HSE predicts that NbRuCo$_2$ (space group P4/mmm) has a D(E) averaged from about 0.2 eV below to about 0.2 eV above E$_F$ of 0.545 states/eV per atom and an average v$_F$ of 5.085 10⁵ m/s.

r2SCAN+rVV10 predicts that ordered MgIn$_{0.75}$Ga$_{0.25}$ (space group P4/mmm) has a D(E) averaged from about 0.2 eV below to about 0.2 eV above E$_F$ of 0.340 states/eV per atom.

GGA-PBEsol gives MnCr$_2$SnSe$_6$ (space group R3) a D(E) averaged from about 0.2 eV below to about 0.2 eV above E$_F$ of 0.346 states/eV per atom, an electron spin polarization in an energy window around E$_F$ of 61.48 % and a maximum local spin moment of 3.326 Bohr magnetons.

TM gives L12 MnNi$_3$ (space group Pm$\bar{3}$m) (ε$_{biax}$ = +0.8% in the (001) plane) a D(E) averaged from about 0.2 eV below to about 0.2 eV above E$_F$ of 0.750 states/eV per atom, an average v$_F$ of 3.271 10⁵ m/s, an electron spin polarization in an energy window around E$_F$ of 8.63 %, a maximum local spin moment of 3.316 Bohr magnetons, an energy relative to the unstrained structure of 1.029 meV atom⁻¹ and a mean in-plane stress σ$_∥$ (positive = tensile) of 2.242 GPa. Measurements on unstrained MnNi3 (Pm-3m) find an ordered moment of 3.5 μB (for Mn, neutron diffraction).

SG4 gives AuPdIn (space group C2/m) a D(E) averaged from about 0.2 eV below to about 0.2 eV above E$_F$ of 0.387 states/eV per atom.

HSEsol gives ordered Sn$_{0.25}$Ge$_{0.75}$ (space group R$\bar{3}$m) a D(E) averaged from about 0.2 eV below to about 0.2 eV above E$_F$ of 0.023 states/eV per atom.

r2SCAN+SOC gives Zn$_2$InAl$_2$ (space group I4/mmm) a D(E) averaged from about 0.2 eV below to about 0.2 eV above E$_F$ of 0.241 states/eV per atom.

rSCAN gives MgZr$_2$Au (space group P4mm) a D(E) averaged from about 0.2 eV below to about 0.2 eV above E$_F$ of 0.467 states/eV per atom and an average v$_F$ of 4.547 10⁵ m/s.

LAK predicts that Ti$_4$PtZn (space group P4/mmm) has a D(E) averaged from about 0.2 eV below to about 0.2 eV above E$_F$ of 0.593 states/eV per atom.

r²SCAN gives Tl2WCl4Br2 (space group C2/m) a D(E) averaged from about 0.2 eV below to about 0.2 eV above E$_F$ of 1.147 states/eV per atom.

rev-vdW-DF2 predicts that ordered Hf$_{0.5}$Zr$_{0.5}$SeTe (space group P$\bar{3}$m1) has a D(E) averaged from about 0.2 eV below to about 0.2 eV above E$_F$ of 0.268 states/eV per atom.

TM gives rhombohedral perovskite LaCuO$_3$ (ε$_{biax}$ = -1% in the (10$\bar{1}$0) plane) a D(E) averaged from about 0.2 eV below to about 0.2 eV above E$_F$ of 0.267 states/eV per atom.